CsNbO3 (C2/m) by r2SCAN meta-GGA → mass density 4.92 g/cm^3, cohesive energy 5.77 eV per atom
Li2MoN2 (R3m) by r2SCAN meta-GGA → mass density 5.04 g/cm^3, cohesive energy 4.40 eV per atom
hexagonal Sr$_{2}$Ca$_{2}$Al$_{5}$ (No. 194) by r2SCAN meta-GGA → formation enthalpy -0.30 eV per atom
monoclinic AgHgF$_{7}$ (No. 15) by DFT (PBE) → mass density 3.90 g/cm^3, ΔE vs. competing phases -31 meV per atom, cohesive energy 2.17 eV per atom
cubic ordered Ga$_{0.25}$Al$_{0.75}$N (No. 215), +5.4% shear deformation between [001] and [110] by r2SCAN meta-GGA → calculated direct band gap 3.674 eV; vs measured: Ga0.25Al0.75N (alloy, wurtzite, P63mc): band gap = 5.25 eV (film, 300 K, deep-UV photoluminescence)
monoclinic ordered Ba$_{0.5}$Sr$_{0.5}$MgSe$_{2}$ (No. 8) by r2SCAN+rVV10 → V/N 28.1 Å3/atom
hexagonal BaIr (No. 194), wavelength: 633, thickness: 10 by r2SCAN+rVV10 → C* 6, solar absorptance of a flat surface 53 %, visible light transmittance of a 10 nm thick film 50 %, photon-energy span of the hyperbolic band 1.54 eV
monoclinic ScVAs$_{2}$Br$_{2}$ (No. 6), sheet, 2-layer by PBE+D3(BJ) → cleaving energy 0.44 J/m^2
rhombohedral NaTaSi$_{2}$P$_{4}$ (No. 160) by r2SCAN+rVV10 → mass density 4.29 g/cm^3, cohesive energy 4.60 eV per atom, Fermi-level density of states 0.194 per eV per atom
tetragonal BaCu$_{6}$SiP (No. 99) by r2SCAN+rVV10 → mass density 6.63 g/cm^3, ΔE vs. competing phases 92 meV per atom, cohesive energy 4.18 eV per atom, Fermi-level density of states 0.29 per eV per atom
Ti3AlC (Pm-3m), -0.75% biaxial strain in the (001) plane by PET-OMAD-S (machine-learned potential) → strain energy per atom 1.787 meV per atom, mean in-plane stress (negative in compression) -2.715 GPa
orthorhombic K$_{2}$NbOBr$_{5}$ (No. 44) by a switching path → ideal polarisation reversal field 7.5 MV/cm, ideal switching-to-depolarizing field ratio E$_{sw}$/E$_{dep}$ (E$_{dep}$ = P/ε_0) 4.58 %, depth of the polar energy minimum normalized to the polarization switching barrier 100 %
trigonal Tl$_{2}$UO$_{4}$ (No. 164), temperature: 300 by Boltzmann equation in r2SCAN+rVV10 → average κ$_{L}$ at room temperature (BTE, r2SCAN) 1.94 W m-1 K-1
argutite (GeO$_{2}$), under biaxial strain of -3.6% in the (001) plane by DFT (PBEsol) → C33 516.5 GPa, C44 165.8 GPa, strain energy per atom 31.07 meV per atom, mean in-plane stress (negative in compression) -15.46 GPa, Voigt-Reuss-Hill Poisson ratio ν$_{VRH}$ 0.294; vs measured: unstrained GeO2 (P42/mnm): C33 = 599.4 GPa (single crystal, ultrasonics); unstrained GeO2 (rutile structure, P42/mnm): C44 = 161.5 GPa (298 K); unstrained GeO2 (rutile, P42/mnm): Poisson's ratio = 0.256 (293 K, Hill average of single-crystal elastic constants, ultrasonic pulse)
cubic Na$_{8}$SO$_{3}$ (No. 221) by PET-OMAD-S (machine-learned potential) → Hill shear modulus 23.79 GPa, E$_{VRH}$ 59.89 GPa, highest Γ-point phonon frequency of the simulation cell 324.3 cm^-1, excess enthalpy over a mechanical mixture of Fm$\bar{3}$m Na$_{2}$O and Fm$\bar{3}$m Na$_{2}$S 57.73 meV per atom, Voigt-Reuss-Hill Poisson ratio ν$_{VRH}$ 0.259, longitudinal sound speed in the polycrystalline material 5.714 km s⁻¹
orthorhombic NaAlF$_{4}$ (No. 63) by HSE06 hybrid DFT → calculated minimum vertical gap between the valence and conduction bands 9.11 eV, mass density 2.90 g/cm^3, ΔE vs. competing phases -4 meV per atom
rhombohedral LiZr$_{3}$C$_{2}$O$_{2}$ (No. 166), wavelength: 633, thickness: 10 by r2SCAN, from the optical spectrum → plasma frequency of the conduction electrons 4.06 eV
Mg-doped GaSe (10^17.5 cm⁻³) grown at 900 °C with an anion share of 1 by r2SCAN → log₁₀ of the free-hole density n$_{h}$ in cm⁻³ 16.99, decimal logarithm of the compensation charge density in cm⁻³ 14.23, supersaturation of the dopant 0.127 eV
hexagonal LaS (No. 194) by LDA (VWN) → average electron speed at the Fermi level 3.679 10⁵ m/s
tetragonal La$_{2}$TlH$_{2}$ (No. 139) by r2SCAN meta-GGA → ξ$_{0}$ (clean limit, r2SCAN) 1400 nm, defect-free London length λ$_{L}$ with the r2SCAN functional 73 nm, twice the first moment of the Eliashberg function α²F(ω) in r2SCAN 512 meV², α²F-weighted log-average phonon energy from r2SCAN 8.8 meV
monoclinic Sn$_{3}$Se$_{2}$S$_{4}$ (No. 12) by HSE06 hybrid DFT → calculated minimum vertical gap between the valence and conduction bands 2.07 eV
rhombohedral Cu$_{2}$TiCl$_{6}$ (No. 148) by r2SCAN+rVV10 → mass density 3.39 g/cm^3, ΔE vs. competing phases 6 meV per atom, cohesive energy 3.65 eV per atom
tetragonal TiAg (No. 129) by PW91 → mean density of states in a window of roughly ±0.2 eV centred on E$_{F}$ 0.582 states/eV per atom, average electron speed at the Fermi level 3.855 10⁵ m/s
orthorhombic TlFeCrF$_{6}$ (No. 74) by r2SCAN+U → formation enthalpy -2.66 eV per atom